First-principles data

At the LDA level, vanadium tungsten boride (VWB4) (Pmmm) (uniaxial strain ε = +1% along [100]) shows a D(E) averaged from about 0.2 eV below to about 0.2 eV above EF of 0.456 states/eV per atom.

According to r²SCAN+SOC, Hf3Ta3GeSi2 (P-62m) has a D(E) averaged from about 0.2 eV below to about 0.2 eV above EF of 0.729 states/eV per atom.

At the rMS-RPBEl level, tungsten molybdenum chromium carbide (WMoCr2C2) (Pm) shows a D(E) averaged from about 0.2 eV below to about 0.2 eV above EF of 0.720 states/eV per atom.

According to r2SCAN, intermetallic MnIr2Al3 (P4/mmm) has a D(E) averaged from about 0.2 eV below to about 0.2 eV above EF of 0.290 states/eV per atom, a near-EF spin polarization of -18.91 % and a maximum spin magnetic moment on a single atom of 3.025 Bohr magnetons.

According to WC, intermetallic TiCu2Sn (I4/mmm) has a D(E) averaged from about 0.2 eV below to about 0.2 eV above EF of 0.738 states/eV per atom and a mean magnitude of the group velocity on the Fermi surface of 3.573 10⁵ m/s.

According to AM05, A15 GeTa3 has a D(E) averaged from about 0.2 eV below to about 0.2 eV above EF of 1.092 states/eV per atom.

At the HSE06 level, BCaPPt2 (I4mm) shows a D(E) averaged from about 0.2 eV below to about 0.2 eV above EF of 0.285 states/eV per atom.

At the LDA level, a (110) film of intermetallic PdCuZnAl (roughly 11 Å in thickness, outermost Al sites occupied by Sn) shows a D(E) averaged from about 0.2 eV below to about 0.2 eV above EF of 0.298 states/eV per atom.

According to r2SCAN, ordered YTe0.5Se1.5 (P-4m2) has a D(E) averaged from about 0.2 eV below to about 0.2 eV above EF of 0.155 states/eV per atom.

At the r2SCAN level, titanium vanadium chromium carbide (TiV2CrC4) (R3m) (biaxial ε∥ = +0.75%, (0001) plane) shows a D(E) averaged from about 0.2 eV below to about 0.2 eV above EF of 0.526 states/eV per atom, a strain energy per atom of 2.166 meV/atom and an average in-plane stress (tensile positive) of 4.720 GPa.

According to r2SCAN, yttrium nickel selenide (Y2Ni2Se) (R-3m) has a D(E) averaged from about 0.2 eV below to about 0.2 eV above EF of 0.640 states/eV per atom, a near-EF spin polarization of -32.80 % and a maximum spin magnetic moment on a single atom of 0.363 Bohr magnetons.

According to PBEsol, manganese hafnium nitride (MnHfN2) (P3m1) has a D(E) averaged from about 0.2 eV below to about 0.2 eV above EF of 0.754 states/eV per atom, a mean magnitude of the group velocity on the Fermi surface of 2.338 10⁵ m/s, a G_Hill of 93.70 GPa, a Young's modulus (Voigt–Reuss–Hill average) of 251.6 GPa, an elastic constant C11 of 419.9 GPa and an elastic constant C12 of 168.0 GPa.

According to r2SCAN, barium cerium cobalt oxide (BaCeCo2O6) (P4/mmm) has a D(E) averaged from about 0.2 eV below to about 0.2 eV above EF of 0.714 states/eV per atom and a near-EF spin polarization of -67.91 %.

At the AM05 level, intermetallic TiCuNiGa (F-43m) shows a D(E) averaged from about 0.2 eV below to about 0.2 eV above EF of 0.456 states/eV per atom and a mean magnitude of the group velocity on the Fermi surface of 3.249 10⁵ m/s.

According to HISS, CHf3N3Ta (Pmm2) (remark: doubtful: the k-mesh, or the interpolation on it, may be too coarse) has a D(E) averaged from about 0.2 eV below to about 0.2 eV above EF of 0.228 states/eV per atom.

According to HSE06, Al5Si3Sr2 (P-4m2) (lattice fixed to that of Sr2Ga3Al5) (remark: doubtful) has a D(E) averaged from about 0.2 eV below to about 0.2 eV above EF of 0.337 states/eV per atom.

According to GAM, Al2AsIn3N4 (Imm2) (biaxial ε∥ = -0.8%, (001) plane) has a D(E) averaged from about 0.2 eV below to about 0.2 eV above EF of 0.083 states/eV per atom, a strain energy per atom of 1.050 meV/atom and an average in-plane stress (tensile positive) of -1.147 GPa.

At the r2SCAN level, LaFePdSb2 (P4/nmm) shows a D(E) averaged from about 0.2 eV below to about 0.2 eV above EF of 0.739 states/eV per atom.

According to LDA, intermetallic MgSc2Fe (P4/mmm) (biaxial ε∥ = +1%, (001) plane) has a D(E) averaged from about 0.2 eV below to about 0.2 eV above EF of 0.494 states/eV per atom, a strain energy per atom of 1.016 meV/atom and an average in-plane stress (tensile positive) of 1.158 GPa.

According to r2SCAN, intermetallic TiMo7 (Im-3m) has a D(E) averaged from about 0.2 eV below to about 0.2 eV above EF of 0.467 states/eV per atom.

At the MS0 level, In2GeSTe2 (I4mm) shows a D(E) averaged from about 0.2 eV below to about 0.2 eV above EF of 0.455 states/eV per atom.

At the PBEsol+SOC level, uranium copper silicide (UCu2Si2) (P4/nmm) (biaxial ε∥ = +3%, (100) plane) shows a D(E) averaged from about 0.2 eV below to about 0.2 eV above EF of 1.484 states/eV per atom, a maximum spin magnetic moment on a single atom of 1.705 Bohr magnetons and a largest magnitude of the atomic orbital moment μL of 2.417 Bohr magnetons. Measurements on unstrained UCu2Si2 (I4/mmm) find an ordered moment of 2 μB (for U, neutron powder diffraction).

At the r²SCAN+rVV10 level, L12 NbRu3 (biaxial ε∥ = -0.8%, (111) plane) shows a D(E) averaged from about 0.2 eV below to about 0.2 eV above EF of 1.023 states/eV per atom, a mean magnitude of the group velocity on the Fermi surface of 5.161 10⁵ m/s, a strain energy per atom of 3.607 meV/atom and an average in-plane stress (tensile positive) of -5.043 GPa.

According to PBEsol, Ge2Ni3Ru3Si (P-62m) has a D(E) averaged from about 0.2 eV below to about 0.2 eV above EF of 0.909 states/eV per atom, a G_Hill of 96.57 GPa, a Young's modulus (Voigt–Reuss–Hill average) of 255.9 GPa, an elastic constant C11 of 359.1 GPa, an elastic constant C12 of 195.4 GPa and an elastic constant C13 of 176.7 GPa.

According to r²SCAN+rVV10+SOC, tin telluride (SnTe2) (P63/mmc) (lattice fixed to that of TiTe2) has a D(E) averaged from about 0.2 eV below to about 0.2 eV above EF of 0.688 states/eV per atom.

At the mBEEF level, intermetallic HfBi (P213) shows a D(E) averaged from about 0.2 eV below to about 0.2 eV above EF of 0.443 states/eV per atom.

According to LDA, ScZrTe (P4/nmm) has a D(E) averaged from about 0.2 eV below to about 0.2 eV above EF of 0.678 states/eV per atom.

According to HSE06, the (101) surface of vanadium molybdenum germanide (VMo4Ge3) (I4/mcm) (t_film = 4.3 Å) has a D(E) averaged from about 0.2 eV below to about 0.2 eV above EF of 0.356 states/eV per atom.

According to r2SCAN, intermetallic HfRuFeAl (F-43m) has a D(E) averaged from about 0.2 eV below to about 0.2 eV above EF of 0.943 states/eV per atom, a mean magnitude of the group velocity on the Fermi surface of 2.197 10⁵ m/s, a near-EF spin polarization of -85.61 % and a maximum spin magnetic moment on a single atom of 1.235 Bohr magnetons.

According to HSE06, intermetallic YInBi2 (110) (P4/mmm) (t_film = 5.9 Å) has a D(E) averaged from about 0.2 eV below to about 0.2 eV above EF of 0.402 states/eV per atom.

According to r²SCAN+rVV10, barium copper silicide (BaCu2Si) (R3m) has a D(E) averaged from about 0.2 eV below to about 0.2 eV above EF of 0.480 states/eV per atom and a mean magnitude of the group velocity on the Fermi surface of 4.770 10⁵ m/s.

At the OFR2 level, titanium silicide (Ti3Si) (Pm-3n) shows a D(E) averaged from about 0.2 eV below to about 0.2 eV above EF of 1.460 states/eV per atom.